First-principles data

rhombohedral bismuth; r2SCAN+D3; elastic constant C33 32.7 GPa; elastic constant C44 15.8 GPa; elastic constant C66 27.4 GPa [measured: C33 38.11 GPa (single crystal, ultrasonic pulse echo), C44 10.8 GPa (trigonal, single crystal, 293 K), C66 19.4 GPa (single crystal, 301 K)]